Calculated properties

crystal & symmetry & case & theory & computed bandgap energy [eV] & measured \\
\hline
Ca5Sb4 & Cmce & - & HSE06 hybrid DFT & 0.29 & - \\
LiMnSb & P4/nmm & - & r2SCAN meta-GGA & 0.61 & - \\
TlAlF4 & I4/mcm & - & r2SCAN meta-GGA & 4.71 & - \\
zinc blende aluminum phosphide & F-43m, cubic & - & HSE06 hybrid DFT & 2.36 & band gap = 2.5 eV \\
Y$_2$NbRu$_3$ & Cmmm, orthorhombic & - & DFT (PBEsol) & 0.00 & - \\
KAgZnTe$_2$ & Cmme, orthorhombic & - & HSE06 hybrid DFT & 2.12 & - \\
calcium metagermanate (CaGeO$_3$) & R-3c, rhombohedral & - & rSCAN & 3.39 & - \\
zinc blende gallium arsenide & - & uniaxially strained by +2.4% along [110] & rSCAN & 0.72 & unstrained GaAs (zincblende, F-43m): band gap = 1.42 eV (300 K, spectroscopic ellipsometry) \\
KSnH$_3$ & Cm, monoclinic & - & r²SCAN+rVV10 & 2.32 & - \\
ordered SnS$_{1.5}$Se$_{0.5}$ & Pmc2$_1$, orthorhombic & two-dimensional structure, 1 monolayer & HSE06@PBE & 1.78 & - \\
NaAlSiS$_4$ & I-4, tetragonal & - & HSEsol & 4.44 & - \\
AuTeI & P2$_1$/c, monoclinic & - & HSE06 hybrid DFT & 0.98 & optical gap = 0.9 eV (approximate value, spectral reflectance) \\
MoCoNiCu & I-4m2, tetragonal & - & r2SCAN meta-GGA & 0.00 & - \\
ScGaS$_3$ & P3m1, trigonal & two-dimensional structure, 1 monolayer & PBE+D3(BJ) & 1.07 & - \\
LaTiNbO$_6$ & P3, trigonal & - & r2SCAN meta-GGA & 4.01 & - \\
hafnium silicate (HfSiO$_4$) & Cmmm, orthorhombic & (010)-oriented surface, thickness t = 13.1 Å & DFT (PBE) & 1.64 & bulk HfSiO4 (amorphous): band gap = 6.0 eV \\
Li3BO3 & R3c & - & HSE06 hybrid DFT & 6.57 & - \\
AlB2-type vanadium diboride & - & [0001]–[11-20] shear strain: +2.25% & r2SCAN meta-GGA & 0.00 & unstrained VB2 (P6/mmm): band gap = 0 eV (a metal, no gap) \\
NaLi(BF$_4$)$_2$ & P2$_1$/c, monoclinic & - & r²SCAN0 & 12.01 & - \\
Sc$_2$CAs & P6$_3$/mmc, hexagonal & - & r2SCAN meta-GGA & 0.00 & - \\
NiRhO$_3$ & R3c, rhombohedral & - & r2SCAN meta-GGA & 0.00 & - \\
Ba2Lu2O4Te & P21/c & - & DFT (PBE) & 2.22 & - \\
NaLu2AuO4 & R-3m & - & DD-RSH-CAM with spin-orbit coupling & 4.33 & - \\
K2IrTlH6 & Fm-3m & - & r2SCAN meta-GGA & 2.16 & - \\
AuGaAl & F-43m, cubic & - & r2SCAN meta-GGA & 0.00 & - \\
Cd3AsI3 & Pm & - & HSE06 hybrid DFT & 1.85 & - \\
Be$_4$In$_3$Al$_5$S$_{16}$ & P-4, tetragonal & - & DD-RSH-CAM with spin-orbit coupling & 4.28 & - \\
cobalt sulfarsenide (CoAsS) & P2$_1$3, cubic & - & HSE06 hybrid DFT & 1.73 & CoAsS (cobaltite, Pca21): band gap = 0.75 eV (298 K) \\
boron phosphate (BPO$_4$) & Pc, monoclinic & - & GW (G0W0@r²SCAN) & 10.92 & - \\
zinc blende ZnSe & - & +2% (111) biaxial strain & HSEsol & 2.12 & unstrained ZnSe (zincblende, F-43m): band gap = 2.7 eV (298 K) \\
TiSi$_3$C$_4$ & P-4m2, tetragonal & +2% (001) biaxial strain & r2SCAN meta-GGA & 1.37 & - \\
ordered ZnS$_{0.5}$Te$_{0.5}$ & P-4m2, tetragonal & +3.6% (001) biaxial strain & TASK & 2.36 & unstrained ZnS0.5Te0.5 (alloy): band gap = 2.36 eV \\